First-principles data

BMoTa (Cmcm) was studied in r²SCAN, where its E_hull equals 42 meV atom⁻¹, its cohesive energy per atom equals 7.19 eV/atom, its electronic density of states at the Fermi level N(EF) equals 0.34 per eV per atom, its Sommerfeld parameter γ from the bare DOS at EF equals 2.37 mJ/(mol K²), its density equals 12.47 g/cm3 and its formation energy with SOC equals -0.602 eV/atom.
Within r²SCAN, Ti4Zr3 (P63/m) is found to have an E_hull of 55 meV atom⁻¹, a cohesive energy per atom of 5.06 eV/atom, an electronic density of states at the Fermi level N(EF) of 0.94 per eV per atom, a Sommerfeld parameter γ from the bare DOS at EF of 15.47 mJ/(mol K²) and a density of 5.54 g/cm3.
Within r²SCAN+rVV10, AuSe2Sn (R-3m) is found to have an E_hull of 195 meV atom⁻¹, a cohesive energy per atom of 3.31 eV/atom, an electronic density of states at the Fermi level N(EF) of 0.45 per eV per atom, a Sommerfeld parameter γ from the bare DOS at EF of 4.24 mJ/(mol K²), a density of 6.78 g/cm3 and a formation energy with SOC of -0.121 eV/atom.
Within r²SCAN, NiPtTi2 (P4/mmm) is found to have an E_hull of 63 meV atom⁻¹, a cohesive energy per atom of 5.60 eV/atom, an electronic density of states at the Fermi level N(EF) of 0.74 per eV per atom, a Sommerfeld parameter γ from the bare DOS at EF of 7.00 mJ/(mol K²), a density of 10.13 g/cm3 and a formation energy with SOC of -0.670 eV/atom.
Cl5Hg2Nb (I4mm) was studied in r²SCAN+rVV10, where its E_hull equals 77 meV atom⁻¹, its cohesive energy per atom equals 2.97 eV/atom, its electronic density of states at the Fermi level N(EF) equals 0.23 per eV per atom, its Sommerfeld parameter γ from the bare DOS at EF equals 4.40 mJ/(mol K²), its density equals 4.93 g/cm3 and its formation energy with SOC equals -1.110 eV/atom.
Within r²SCAN, MnRh5Zn2 (I4/mmm) is found to have an E_hull of 57 meV atom⁻¹, a cohesive energy per atom of 4.46 eV/atom, an electronic density of states at the Fermi level N(EF) of 0.82 per eV per atom, a Sommerfeld parameter γ from the bare DOS at EF of 15.44 mJ/(mol K²) and a density of 10.71 g/cm3.
SZnZr3 (Cmcm) was studied in r²SCAN, where its E_hull equals 8 meV atom⁻¹, its cohesive energy per atom equals 5.18 eV/atom, its electronic density of states at the Fermi level N(EF) equals 0.86 per eV per atom, its Sommerfeld parameter γ from the bare DOS at EF equals 10.10 mJ/(mol K²) and its density equals 6.26 g/cm3.
Within r²SCAN, LaSc5Zn6 (Immm) is found to have an E_hull of 52 meV atom⁻¹, a cohesive energy per atom of 3.08 eV/atom, an electronic density of states at the Fermi level N(EF) of 0.87 per eV per atom, a Sommerfeld parameter γ from the bare DOS at EF of 24.7 mJ/(mol K²) and a density of 5.29 g/cm3.
IrPd3Sc2Sn4 (P-4m2) was studied in r²SCAN, where its E_hull equals 240 meV atom⁻¹, its cohesive energy per atom equals 4.54 eV/atom, its electronic density of states at the Fermi level N(EF) equals 0.62 per eV per atom, its Sommerfeld parameter γ from the bare DOS at EF equals 14.7 mJ/(mol K²), its density equals 8.62 g/cm3 and its formation energy with SOC equals -0.486 eV/atom.
Within r²SCAN, NbPtV2 (P42/mmc) is found to have an E_hull of 45 meV atom⁻¹, a cohesive energy per atom of 5.80 eV/atom, an electronic density of states at the Fermi level N(EF) of 0.87 per eV per atom, a Sommerfeld parameter γ from the bare DOS at EF of 8.20 mJ/(mol K²), a density of 10.63 g/cm3 and a formation energy with SOC of -0.444 eV/atom.
Pd5Au6Sn (Immm) was studied in r²SCAN, where its E_hull equals 60 meV atom⁻¹, its cohesive energy per atom equals 3.86 eV/atom, its electronic density of states at the Fermi level N(EF) equals 0.36 per eV per atom, its Sommerfeld parameter γ from the bare DOS at EF equals 10.1 mJ/(mol K²), its density equals 15.22 g/cm3 and its formation energy with SOC equals -0.174 eV/atom.
Pa2FePt3Si4 (P-4m2) was studied in r²SCAN, where its E_hull equals 0.0 meV atom⁻¹, its cohesive energy per atom equals 6.24 eV/atom, its electronic density of states at the Fermi level N(EF) equals 0.35 per eV per atom, its Sommerfeld parameter γ from the bare DOS at EF equals 8.2 mJ/(mol K²), its density equals 12.05 g/cm3 and its formation energy with SOC equals -0.940 eV/atom.
Within r²SCAN, In5MgPt (P4/mmm) is found to have an E_hull of 82 meV atom⁻¹, a cohesive energy per atom of 3.01 eV/atom, an electronic density of states at the Fermi level N(EF) of 0.41 per eV per atom, a Sommerfeld parameter γ from the bare DOS at EF of 6.72 mJ/(mol K²), a density of 8.11 g/cm3 and a formation energy with SOC of -0.231 eV/atom.
Within r²SCAN, Ru3Ti4V (Pmmm) is found to have an E_hull of 0.0 meV atom⁻¹, a cohesive energy per atom of 5.94 eV/atom, an electronic density of states at the Fermi level N(EF) of 0.46 per eV per atom, a Sommerfeld parameter γ from the bare DOS at EF of 8.64 mJ/(mol K²) and a density of 7.70 g/cm3.
Mn5Co6Ge (Immm) was studied in r²SCAN, where its E_hull equals 46 meV atom⁻¹, its cohesive energy per atom equals 4.20 eV/atom, its electronic density of states at the Fermi level N(EF) equals 0.53 per eV per atom, its Sommerfeld parameter γ from the bare DOS at EF equals 14.9 mJ/(mol K²) and its density equals 8.45 g/cm3.
Within r²SCAN, Ir9SrY2 (R-3m) is found to have an E_hull of 23 meV atom⁻¹, a cohesive energy per atom of 6.69 eV/atom, an electronic density of states at the Fermi level N(EF) of 0.92 per eV per atom, a Sommerfeld parameter γ from the bare DOS at EF of 26.0 mJ/(mol K²), a density of 15.51 g/cm3 and a formation energy with SOC of -0.522 eV/atom.
Within r²SCAN+rVV10, Cu2Se3SnTeZn (Cm) is found to have an E_hull of 30 meV atom⁻¹, a cohesive energy per atom of 3.40 eV/atom, an electronic density of states at the Fermi level N(EF) of 0.011 per eV per atom, a Sommerfeld parameter γ from the bare DOS at EF of 0.24 mJ/(mol K²), a density of 5.83 g/cm3 and a formation energy with SOC of -0.391 eV/atom.
Within r²SCAN, LaFe4Sb12 (Im-3) is found to have an E_hull of 46 meV atom⁻¹, a cohesive energy per atom of 3.26 eV/atom, an electronic density of states at the Fermi level N(EF) of 0.23 per eV per atom, a Sommerfeld parameter γ from the bare DOS at EF of 9.4 mJ/(mol K²), a density of 7.84 g/cm3 and a formation energy with SOC of -0.136 eV/atom. Experimentally, LaFe4Sb12 (Im-3) has a Sommerfeld coefficient of 122.1 mJ/(mol K²) (at low temperatures, by thermal-relaxation calorimetry, on a polycrystal).
Co4MgSc (F-43m) was studied in r²SCAN, where its E_hull equals 0.0 meV atom⁻¹, its cohesive energy per atom equals 4.27 eV/atom, its electronic density of states at the Fermi level N(EF) equals 1.03 per eV per atom, its Sommerfeld parameter γ from the bare DOS at EF equals 14.52 mJ/(mol K²) and its density equals 6.27 g/cm3.
Y5AgAl4 (P4/mmm) was studied in r²SCAN, where its E_hull equals 33 meV atom⁻¹, its cohesive energy per atom equals 4.20 eV/atom, its electronic density of states at the Fermi level N(EF) equals 0.52 per eV per atom, its Sommerfeld parameter γ from the bare DOS at EF equals 12.4 mJ/(mol K²) and its density equals 4.66 g/cm3.
Within r²SCAN+rVV10, BaBi4Mg6 (I4/mmm) is found to have an E_hull of 117 meV atom⁻¹, a cohesive energy per atom of 2.50 eV/atom, an electronic density of states at the Fermi level N(EF) of 0.44 per eV per atom, a Sommerfeld parameter γ from the bare DOS at EF of 11.3 mJ/(mol K²), a density of 5.65 g/cm3 and a formation energy with SOC of -0.357 eV/atom.
CrSiPO (P4/nmm) was studied in r²SCAN, where its E_hull equals 685 meV atom⁻¹, its cohesive energy per atom equals 4.33 eV/atom, its electronic density of states at the Fermi level N(EF) equals 0.17 per eV per atom, its Sommerfeld parameter γ from the bare DOS at EF equals 1.60 mJ/(mol K²) and its density equals 3.24 g/cm3.
Ga4NiPt3Y2 (P-4m2) was studied in r²SCAN, where its E_hull equals 35 meV atom⁻¹, its cohesive energy per atom equals 5.07 eV/atom, its electronic density of states at the Fermi level N(EF) equals 0.53 per eV per atom, its Sommerfeld parameter γ from the bare DOS at EF equals 12.6 mJ/(mol K²), its density equals 10.24 g/cm3 and its formation energy with SOC equals -0.932 eV/atom.
AsGa3La2Pt4 (P-4m2) was studied in r²SCAN, where its E_hull equals 55 meV atom⁻¹, its cohesive energy per atom equals 5.26 eV/atom, its electronic density of states at the Fermi level N(EF) equals 0.52 per eV per atom, its Sommerfeld parameter γ from the bare DOS at EF equals 12.2 mJ/(mol K²), its density equals 11.36 g/cm3 and its formation energy with SOC equals -1.045 eV/atom.
Within r²SCAN+rVV10, Bi2La5Ru (Pnma) is found to have an E_hull of 0.0 meV atom⁻¹, a cohesive energy per atom of 4.94 eV/atom, an electronic density of states at the Fermi level N(EF) of 0.88 per eV per atom, a Sommerfeld parameter γ from the bare DOS at EF of 16.56 mJ/(mol K²), a density of 7.94 g/cm3 and a formation energy with SOC of -0.813 eV/atom.
Ir4LaMg (F-43m) was studied in r²SCAN, where its E_hull equals 73 meV atom⁻¹, its cohesive energy per atom equals 6.17 eV/atom, its electronic density of states at the Fermi level N(EF) equals 1.12 per eV per atom, its Sommerfeld parameter γ from the bare DOS at EF equals 15.84 mJ/(mol K²), its density equals 14.41 g/cm3 and its formation energy with SOC equals -0.497 eV/atom.
Within r²SCAN, Ge3LaPt (I4mm) is found to have an E_hull of 11 meV atom⁻¹, a cohesive energy per atom of 5.05 eV/atom, an electronic density of states at the Fermi level N(EF) of 0.25 per eV per atom, a Sommerfeld parameter γ from the bare DOS at EF of 2.95 mJ/(mol K²), a density of 9.03 g/cm3 and a formation energy with SOC of -0.791 eV/atom.
Within r²SCAN, Mg2SrZn4 (I4/mmm) is found to have an E_hull of 4 meV atom⁻¹, a cohesive energy per atom of 1.78 eV/atom, an electronic density of states at the Fermi level N(EF) of 0.23 per eV per atom, a Sommerfeld parameter γ from the bare DOS at EF of 3.78 mJ/(mol K²) and a density of 4.75 g/cm3.
O16Pt12Zn (Fm-3) was studied in r²SCAN, where its E_hull equals 0.0 meV atom⁻¹, its cohesive energy per atom equals 4.61 eV/atom, its electronic density of states at the Fermi level N(EF) equals 0.50 per eV per atom, its Sommerfeld parameter γ from the bare DOS at EF equals 34.2 mJ/(mol K²), its density equals 12.39 g/cm3 and its formation energy with SOC equals -0.654 eV/atom.
Within r²SCAN, NiTiZn (P-62m) is found to have an E_hull of 44 meV atom⁻¹, a cohesive energy per atom of 3.94 eV/atom, an electronic density of states at the Fermi level N(EF) of 0.72 per eV per atom, a Sommerfeld parameter γ from the bare DOS at EF of 5.10 mJ/(mol K²) and a density of 7.13 g/cm3.
Within r²SCAN, CaYNi2Al4 (Amm2) is found to have an E_hull of 9 meV atom⁻¹, a cohesive energy per atom of 4.32 eV/atom, an electronic density of states at the Fermi level N(EF) of 0.50 per eV per atom, a Sommerfeld parameter γ from the bare DOS at EF of 9.36 mJ/(mol K²) and a density of 4.07 g/cm3.
MgRh2Si (P4/mmm) was studied in r²SCAN, where its E_hull equals 9 meV atom⁻¹, its cohesive energy per atom equals 5.11 eV/atom, its electronic density of states at the Fermi level N(EF) equals 0.38 per eV per atom, its Sommerfeld parameter γ from the bare DOS at EF equals 3.56 mJ/(mol K²) and its density equals 7.86 g/cm3.